First-principles data

formula & space group & case & theory & remark & result & experimental value \\
\hline
Ba3AgIn2 & Cmmm & - & r²SCAN & - & Ba–Ag nearest-neighbor distance 3.48 angstrom; Ba–In nearest-neighbor distance 3.59 angstrom & - \\
Ti$_{5}$Co$_{4}$Ag & P4/mmm & - & r²SCAN & - & cell volume per atom 14.1 Å³ per atom & - \\
CeCmPo$_{6}$ & Amm2 & - & r2SCAN+rVV10 & - & N(E$_{F}$) including spin-orbit coupling 0.32 per eV per atom & - \\
MgZn$_{2}$Se$_{3}$ & Cc & T = 300 K & r²SCAN & - & phonon thermal conductivity (κ$_{ph}$) 11 W/(m·K); isotopically pure κ$_{ph}$ 12 W/(m·K); phonon thermal conductivity κ$_{ph}$ in grains of size 100 nm 5.2 W/(m·K); lattice thermal diffusivity α$_{L}$ 7.0 mm²/s; C$_{V}$ per unit volume 1.63 MJ/(m³ K); heat-capacity-weighted anharmonic phonon linewidth as a percentage of frequency 0.85 & MgZn2Se3 (alloy, P63mc): thermal conductivity 2.287 W/(m K) (295 K, photopyroelectric calorimetry) \\
CdN6 & C2 & - & r²SCAN & doubtful: two programs disagree under PBEsol & cell volume per atom 14.3 Å³ per atom & - \\
Sn3Pb5 & P-43m & - & PET-MAD-S 1.6 (machine-learned potential) & - & Voigt–Reuss–Hill shear modulus 14.05 GPa; Young's modulus (Voigt–Reuss–Hill average) 37.30 GPa; highest zone-center phonon frequency of the computed cell 149.3 cm⁻¹; ΔE$_{mix}$ vs. Fd-3m Sn and Fd-3m Pb 22.50 meV/atom; Hill-averaged Poisson ratio 0.328; longitudinal wave velocity of the polycrystalline aggregate 2.720 km s⁻¹ & - \\
GeAsSe & C2/m & - & r2SCAN+rVV10 & - & average on-site harmonic force constant for germanium 193 N/m; average on-site harmonic force constant for arsenic 141 N/m; average on-site harmonic force constant for selenium 122 N/m & - \\
ScNiAl$_{5}$ & P4/mmm & - & r²SCAN & - & ε$_{2}$^inter(3 eV) 19; ε$_{2}$^inter(5 eV) 8.9 & - \\